PET-OMat-S (machine-learned potential) run on half-Heusler TiNiGe (F-43m, no. 216) finished: lowest optical phonon at the zone centre (negative if imaginary) = 235.1 cm⁻¹, mean lattice thermal conductivity at 300 K = 19.35 W/(m K), mean lattice thermal conductivity at 300 K with a single isotope of each element = 21.42 W/(m K)
Stillinger-Weber (force field) run on cadmium telluride (CdTe), -4.5% axial strain in the [111] direction finished: lowest optical phonon at the zone centre (negative if imaginary) = 171.0 cm⁻¹
PBEsol run on intermetallic TaWMo2 (Fm-3m, no. 225) finished: lowest optical phonon at the zone centre (negative if imaginary) = 166.3 cm⁻¹, electron-phonon coupling constant λ = 0.262, electrons' mean free path at 300 K = 17.75 nm
SevenNet-0 (machine-learned potential) run on intermetallic AuInBi (P4/nmm, no. 129) finished: lowest optical phonon at the zone centre (negative if imaginary) = 34.74 cm⁻¹
PBE run on SnGeSe2, sheet, +2% uniaxial strain along a shortest lattice vector finished: lowest optical phonon at the zone centre (negative if imaginary) = 57.71 cm⁻¹
PET-OMat-S (machine-learned potential) run on BiCuSeO (P4/nmm, no. 129), biaxial ε_∥ = -2%, (110) plane finished: lowest optical phonon at the zone centre (negative if imaginary) = 45.60 cm⁻¹
PBEsol run on Al3Sb2As (I-4m2, no. 119) finished: lowest optical phonon at the zone centre (negative if imaginary) = 58.91 cm⁻¹, mean lattice thermal conductivity at 300 K = 27.28 W/(m K), lattice thermal conductivity across the c axis at 300 K = 30.62 W/(m K), mean lattice thermal conductivity at 300 K with a single isotope of each element = 27.76 W/(m K)
PBE run on α-hafnium, at 4 gigapascals finished: lowest optical phonon at the zone centre (negative if imaginary) = 80.74 cm⁻¹
PBEsol run on indium phosphide (InP), biaxial ε_∥ = +2%, (111) plane finished: lowest optical phonon at the zone centre (negative if imaginary) = 281.5 cm⁻¹, mean lattice thermal conductivity at 300 K = 59.06 W/(m K), lattice thermal conductivity across the c axis at 300 K = 58.38 W/(m K), lattice thermal conductivity along the c axis at 300 K = 60.44 W/(m K), mean lattice thermal conductivity at 300 K with a single isotope of each element = 59.57 W/(m K); vs measured: unstrained InP (cubic, F-43m): thermal conductivity 68 W/(m K) (300 K), thermal conductivity 70 W/(m K); unstrained InP (zincblende, F-43m): thermal conductivity 0.7 W/(cm K) (300 K)
PBEsol run on rutile-type silica finished: lowest optical phonon at the zone centre (negative if imaginary) = 216.7 cm⁻¹, mean lattice thermal conductivity at 300 K = 82.85 W/(m K), lattice thermal conductivity across the c axis at 300 K = 64.80 W/(m K), lattice thermal conductivity along the c axis at 300 K = 119.0 W/(m K), mean lattice thermal conductivity at 300 K with a single isotope of each element = 84.71 W/(m K); vs measured: thermal conductivity 80 W/(m K) (single crystal, 295 K, time-domain thermoreflectance)
LDA run on NiCoSi2 (P4/mmm) finished: lowest optical phonon at the zone centre (negative if imaginary) = 119.5 cm⁻¹
PBEsol run on InAlP2 (P-4m2) finished: lowest optical phonon at the zone centre (negative if imaginary) = 95.53 cm⁻¹, mean lattice thermal conductivity at 300 K = 34.72 W/(m K), lattice thermal conductivity across the c axis at 300 K = 38.69 W/(m K), lattice thermal conductivity along the c axis at 300 K = 26.79 W/(m K), mean lattice thermal conductivity at 300 K with a single isotope of each element = 34.81 W/(m K)
PET-OMAD-S (machine-learned potential) run on YAlN2 (P3m1), at 1.5 GPa finished: lowest optical phonon at the zone centre (negative if imaginary) = 159.3 cm⁻¹, mean lattice thermal conductivity at 300 K = 18.84 W/(m K), lattice thermal conductivity across the c axis at 300 K = 20.84 W/(m K), lattice thermal conductivity along the c axis at 300 K = 14.83 W/(m K), mean lattice thermal conductivity at 300 K with a single isotope of each element = 18.84 W/(m K)
MACE-MPA-0 (machine-learned potential) run on gallium arsenide (GaAs), -1% axial strain in the [111] direction finished: lowest optical phonon at the zone centre (negative if imaginary) = 248.8 cm⁻¹
PBEsol run on antifluorite potassium selenide finished: lowest optical phonon at the zone centre (negative if imaginary) = 121.7 cm⁻¹, mean lattice thermal conductivity at 300 K = 2.849 W/(m K), mean lattice thermal conductivity at 300 K with a single isotope of each element = 2.882 W/(m K)
PET-OMat-S (machine-learned potential) run on fluorite-type strontium fluoride, biaxial ε_∥ = -1.6%, (001) plane finished: lowest optical phonon at the zone centre (negative if imaginary) = 211.3 cm⁻¹, mean lattice thermal conductivity at 300 K = 8.014 W/(m K), lattice thermal conductivity across the c axis at 300 K = 7.697 W/(m K), lattice thermal conductivity along the c axis at 300 K = 8.648 W/(m K), mean lattice thermal conductivity at 300 K with a single isotope of each element = 8.025 W/(m K); vs measured: unstrained SrF2 (Fm-3m): thermal conductivity 10.5 W/(m K) (260 K); unstrained SrF2 (cubic, Fm-3m): thermal conductivity 8.3 W/(m K) (single crystal, 300 K)